{"formula": "cubic PtBe5", "sg": "F-43m", "case": "temp. 300 K", "xc": "r²SCAN", "phonon frequency at 50% of cumulative κ_lat (grain size 100 nm) [1/cm]": 122, "phonon frequency at 90% of cumulative κ_lat (grain size 100 nm) [1/cm]": 510}
{"formula": "orthorhombic Fe3OF5", "sg": "Cmmm", "xc": "r2SCAN+U", "Vzz at the O nucleus [×10²¹ V/m²]": -4.41, "electric field gradient asymmetry η at the oxygen nucleus": 0.65, "magnitude of e²qQ/h at the O site [MHz]": 2.73, "highest-frequency O NQR line [MHz]": 0.765}
{"formula": "tetragonal MnPt3", "sg": "I4/mmm", "xc": "r²SCAN", "highest spin moment in any atom-centred sphere [μ_B]": 4.08, "experimental value": "MnPt3 (phase not stated): ordered moment 3.6 μB (for Mn, 77 K, atomically ordered)"}
{"formula": "RuSi0.5Ge0.5", "sg": "P213", "case": "random alloy", "xc": "HSE06", "calculated Eg [eV]": 0.65, "experimental value": "undoped RuSi0.5Ge0.5 (alloy, P213): band gap 0.2 eV (electrical transport)"}
{"formula": "hydroboracite (CaMgB6O8(OH)6·3H2O)", "xc": "r²SCAN", "average volume per atom [Å^3/atom]": 8.5, "experimental value": "volume 8.54 Å³/atom (diffraction)"}
{"formula": "orthorhombic YbPdGe2", "sg": "Immm", "xc": "r²SCAN", "volume-normalised absorption cross-section of a small spherical particle in water over 400–700 nm [μm²/μm³]": 18, "volume-normalised absorption cross-section of a small spherical particle in water over 700–1350 nm [μm²/μm³]": 5.9}
{"formula": "Ni6GeSi2", "sg": "P-62m", "xc": "PBEsol", "softest optical mode frequency at q = 0 (negative if unstable) [1/cm]": 143.9, "basal-plane resistivity due to electron-phonon scattering at 300 K [μΩ-cm]": 15.99, "e-ph resistivity at 300 K (I ∥ c) [μΩ-cm]": 10.64, "electron-phonon coupling constant λ": 0.206, "electronic mean free path at T = 300 K [nm]": 11.95}
{"formula": "melt-quenched amorphous SiKBOx (Si:K:B = 50:30:20)", "xc": "r2SCAN+rVV10", "remark": "a learned potential made the glass; the cells have voids", "harmonic specific heat at 100 K [J/g·K]": 0.355, "harmonic specific heat at 150 K [J/g·K]": 0.489, "harmonic specific heat at 200 K [J/g·K]": 0.596, "harmonic specific heat at 250 K [J/g·K]": 0.685, "harmonic specific heat at 300 K [J/g·K]": 0.760, "harmonic specific heat at 400 K [J/g·K]": 0.876}
{"formula": "F-43m TbNiSb(100) on Pm-3m BaSnO3(100)", "xc": "r2SCAN+rVV10", "work of separation W_sep [J/m²]": 1.91, "minimum atom–atom distance between film and substrate [Å]": 1.89, "dipole potential step across the interface [eV]": 0.498}
{"formula": "monoclinic scandium(III) telluride", "sg": "C2/m", "xc": "r2SCAN+rVV10", "B/G": 1.49, "speed of longitudinal sound waves [km s⁻¹]": 3.91, "shear wave velocity [km s⁻¹]": 2.33, "mean acoustic wave velocity [km s⁻¹]": 2.58, "characteristic Debye temperature Θ [K]": 248, "κph,min [W/mK]": 0.50}
{"formula": "Te2SeSO8", "sg": "Cm", "case": "+2% biaxial strain in the (010) plane", "xc": "HLE16", "average high-frequency dielectric constant": 3.963, "static refractive index n(0) averaged over directions": 1.991}
{"formula": "LiZn2AlO4", "sg": "I-42m", "xc": "r2SCAN+D4", "average volume per atom [Å^3/atom]": 10.8}
{"formula": "monoclinic MnPt2Se6", "sg": "C2/m", "xc": "r2SCAN+rVV10", "magnetization M [Bohr magnetons per atom]": 0.00}
{"formula": "monoclinic Bi2FeSnO6", "sg": "P21/c", "case": "temp. 300 K", "xc": "r2SCAN+U", "third-order anharmonic force in classically sampled thermal configurations as a percent of the harmonic force": 16, "100 × τ_4ph⁻¹/τ_total⁻¹ for heat-carrying modes": 24, "wave-like tunneling share of κL in percent": 30}
{"formula": "(110) cubic RbBaHgBi surface", "sg": "F-43m", "case": "t_film = 5.9 Å", "xc": "MS-PBEl", "calculated smallest valence-to-conduction band gap at the same k-point [eV]": 1.046}
{"formula": "tetragonal ordered In0.5Al0.5Ge", "sg": "P4/mmm", "xc": "PBEsol", "softest optical mode frequency at q = 0 (negative if unstable) [1/cm]": 56.75}
{"formula": "cubic PtAg3", "sg": "Pm-3m", "case": "+1% uniaxial deformation along [001]", "xc": "PBEsol", "softest optical mode frequency at q = 0 (negative if unstable) [1/cm]": 115.8}
{"formula": "cubic Fr2PdH6", "sg": "Fm-3m", "case": "4 GPa", "xc": "PBEsol", "remark": "without LO-TO splitting", "top zone-centre optical mode [1/cm]": 1981}
{"formula": "rhombohedral La6CoIr2Pd", "sg": "R3", "xc": "r²SCAN", "unscreened free-electron (Drude) plasma energy [eV]": 2.15, "lowest of the three principal unscreened plasma energies [eV]": 2.08, "lowest plasmon energy [eV]": 10.53, "percentage of solar radiation absorbed by an opaque slab [%]": 46, "visible light transmittance of a 10 nm film [%]": 27, "hyperbolic window width [eV]": 0.00}
{"formula": "amorphous Ga30Ge25Se33Te12", "xc": "r2SCAN+rVV10", "remark": "a learned potential made the glass", "harmonic specific heat at 100 K [J/g·K]": 0.213, "harmonic specific heat at 150 K [J/g·K]": 0.257, "harmonic specific heat at 200 K [J/g·K]": 0.277, "harmonic specific heat at 250 K [J/g·K]": 0.288, "harmonic specific heat at 300 K [J/g·K]": 0.295, "harmonic specific heat at 400 K [J/g·K]": 0.301}
{"formula": "HgCdTe2(001) [P-4m2] [zincblende (100)] on Te(10-10) [P3121]", "xc": "r2SCAN+rVV10 with HSE06 band edges", "valence-band edge of HgCdTe2 above that of Te [eV]": -0.13, "conduction-band edge of HgCdTe2 above that of Te [eV]": -0.11}
{"formula": "orthorhombic rubidium pentasulfide", "sg": "P212121", "xc": "r2SCAN+rVV10", "average volume per atom [Å^3/atom]": 27.8, "experimental value": "volume 28.90 Å³/atom (diffraction)"}
{"formula": "monoclinic Cu(C4H4N2)(SCN)", "sg": "P21", "xc": "r2SCAN+rVV10", "mean Cu Bader volume [Å3]": 13.8, "mean C Bader volume [Å3]": 10.4, "mean N Bader volume [Å3]": 14.8, "mean H Bader volume [Å3]": 5.7, "mean S Bader volume [Å3]": 23.7}
{"formula": "triclinic KYP2S6", "sg": "P-1", "xc": "HSE06", "calculated min. direct gap [eV]": 3.64, "calculated electronic band gap Eg with SOC included [eV]": 3.54}